Calculated properties

crystal	symmetry	case	method	remark	result	expt.
tetragonal ZrNiIn5	P4/mmm, #123	-	DFT-r2SCAN	-	bulk modulus K 86 GPa	-
orthorhombic LaRe4GeSi	Amm2, #38	-	DFT-r2SCAN	-	N(EF) including spin-orbit coupling 0.46 per eV per atom	-
ScInS3	P21/m	on the lattice of ScInSe3	DFT-HSE06	-	calculated direct band gap 2.787 eV	-
vacancy-ordered double perovskite cesium hexabromoplatinate	-	-	M06-HF	-	calculated direct band gap 7.249 eV	optical gap 1.88 eV (powder)
monoclinic Zr2TiNi3PdAs4	Pm, #6	-	DFT-r2SCAN	-	average Bader charge of Zr 1.64 e; average Bader charge of Ti 1.42 e; average Bader charge of Ni -0.20 e; average Bader charge of Pd -0.46 e; average Bader charge of As -0.91 e	-
tetragonal Ba2Ca4P2SbAs	I4mm, #107	-	DFT (LDA)	-	V/N 34.9 Å^3/atom	-
rhombohedral TeO3 (tellurium trioxide)	R-3c, #167	+1.5% uniaxial strain along [0001]	DFT-r2SCAN	without LO-TO splitting	highest Γ-point phonon frequency 849 cm⁻¹	-
GaN	-	Ge migration by the interstitial mechanism, wurtzite, charge +2	DFT-r2SCAN	this method missed its lab check	hopping barrier within the (0 0 1) plane 0.75 eV	-
CsPd4Sb12	Im-3	-	DFT-r2SCAN	-	rms Fermi velocity 4.95 10⁵ m/s; unscreened plasma frequency along a 3.71 eV; Drude plasma frequency for E ∥ b 3.71 eV; intraband plasma frequency for c-axis polarisation 3.71 eV	-
beta-lead(II) oxide	Pbcm, #57	C replacing O, in the growth that favours it most	r²SCAN+rVV10 with HSE06 band edges	-	defect formation energy of the +4 charge state for EF at the valence band edge -1.90 eV; defect formation energy of the +3 charge state for EF at the valence band edge -1.32 eV; defect formation energy of the +2 charge state for EF at the valence band edge 0.89 eV; defect formation energy of the +1 charge state for EF at the valence band edge 2.78 eV; defect formation energy of the -1 charge state for EF at the valence band edge 6.66 eV; defect formation energy of the -2 charge state for EF at the valence band edge 8.68 eV	-
KFeSeS	Cc	-	r²SCAN+rVV10	-	magnetization M 0.00 μB per atom	-
orthorhombic CaYZn10	Pmmm, #47	-	DFT-PBEsol	-	density of electronic states g(E) within roughly 0.4 eV on either side of the Fermi level 0.323 states/eV per atom	-
quartz (silica)	P3221, #154	pair made of a vacancy on the Si sublattice and a vacancy on the O sublattice	DFT-r2SCAN	v_O–v_Si(-4) may not be converged	metastable trap level Et − Ev (-3/-4) 6.77 eV	-
Ti5NiZn4	P4/mmm	-	DFT-r2SCAN	-	interband imaginary permittivity ε″ at 3 eV 15; interband imaginary permittivity ε″ at 5 eV 7.0	-
cubic MgSn3	Pm-3m, #221	-	DFT-r2SCAN	-	bulk modulus K 51 GPa	-
orthorhombic Hf4AgAuN2	Amm2, #38	-	DFT-r2SCAN	-	lightness (L*) 79; a* value 0.00; CIE 1976 b* coordinate 4; C* 4	-
triclinic C15H12CoN6O3	P-1, #2	-	r²SCAN+rVV10	-	minimum oxygen–hydrogen bond distance d_min 0.98 angstrom; minimum carbon–hydrogen bond distance d_min 1.09 angstrom; minimum carbon–nitrogen bond distance d_min 1.16 angstrom; nearest-neighbour C–C distance 1.38 angstrom; minimum cobalt–nitrogen bond distance d_min 2.04 angstrom; minimum cobalt–oxygen bond distance d_min 2.06 angstrom	-
Ca2Ge	Pnma	-	DFT-r2SCAN	-	ion-clamped dielectric constant 12.8; ionic contribution to the dielectric constant 11.7; index of refraction 3.58; birefringence 0.189; electronic zero-frequency reflectivity R(0) 0.317; electronic polarizability 15.9 Å³ per formula unit	-
hexagonal SrAg5(10-10) deposited on tetragonal Bi2O2Se(112)	-	-	r²SCAN+rVV10	-	shortest interatomic distance across the interface 2.48 angstrom	-
Ti4Sb2P	Pbam	-	DFT-r2SCAN	-	Vzz(Sb) 8.64 ×10²¹ V/m²; asymmetry parameter of the electric field gradient at Sb 0.91; magnitude of the Sb quadrupole coupling constant 113 MHz; frequency of the uppermost Sb NQR line 30.4 MHz; Vzz(P) -1.58 ×10²¹ V/m²; asymmetry parameter of the electric field gradient at P 0.58	-
SrZnAl2	Cmcm	-	DFT-r2SCAN	-	lightness (L*) 80; a* value 0.00; CIE 1976 b* coordinate -3; C* 3	-
FePSe	P21/c	at 300 K	DFT-r2SCAN	-	κph ∥ a 28 W/(m K); b-direction phonon thermal conductivity kph 32 W/(m K); κL,c 33 W/(m K)	-
orthorhombic Ca2RuCoSn4	Amm2, #38	-	TASK	-	density of electronic states g(E) within roughly 0.2 eV on either side of the Fermi level 0.448 states/eV per atom	-
ScGe2TaO8	I-4m2	-	DFT-r2SCAN	-	hydrostatic pressure coefficient of the energy gap 22.7 meV/GPa; calculated hydrostatic deformation potential of the gap (dE_g/dlnV) -4.97 eV; calculated direct-gap volume deformation potential aV -6.16 eV; bulk modulus B 219 GPa	-
orthorhombic RhCuGe2	Pmc21, #26	-	DFT-r2SCAN	-	interband imaginary permittivity ε″ at 0.5 eV 57; interband imaginary permittivity ε″ at 0.75 eV 55; interband imaginary permittivity ε″ at 1 eV 35; interband imaginary permittivity ε″ at 1.25 eV 32; interband imaginary permittivity ε″ at 1.5 eV 27; interband imaginary permittivity ε″ at 2 eV 22	-
CdW on amorphous HfO2	-	-	r²SCAN with HSE06 band edges	a learned potential made the glass; doubtful	φBp 4.076 eV	-
rhombohedral CdCN2(11-20) deposited on cubic Ba2MgWO6(110)	-	-	r²SCAN+rVV10	-	work of interfacial separation 0.786 J m⁻²; shortest interatomic distance across the interface 2.21 angstrom; interfacial dipole energy 0.111 eV	-
P63/mcm Ta5N6(0001) on F-43m GaSb(111)A	-	-	r²SCAN+rVV10	-	shortest interatomic distance across the interface 2.81 angstrom; interfacial dipole energy 0.122 eV	-
tetragonal SrPd4Si4	P42/nmc, #137	-	DFT-r2SCAN	-	spectral reflectance R(λ) at 450 nm 50 %; spectral reflectance R(λ) at 550 nm 55 %; spectral reflectance R(λ) at 633 nm 53 %; spectral reflectance R(λ) at 650 nm 52 %	-
orthorhombic NaYbAsS4	Ama2, #40	-	DFT-r2SCAN	-	E_above_hull 91 meV atom⁻¹; E_coh 3.63 eV atom⁻¹; theoretical density 4.17 g/cm3; E_form (SOC) -1.082 eV atom⁻¹	-
Cs2TlPaF8	I-4m2	-	DFT-r2SCAN	-	ab-plane hole mass 3.0 m_e	-
rhombohedral CsK(ClO4)2	R-3m, #166	free carriers (electrons)	HSE06+SOC	-	Seebeck coefficient at room temperature and a carrier concentration of 1e+18 cm⁻³ -413 uV/K; Seebeck coefficient at room temperature and a carrier concentration of 1e+19 cm⁻³ -222 uV/K; Seebeck coefficient at room temperature and a carrier concentration of 1e+20 cm⁻³ -72 uV/K	-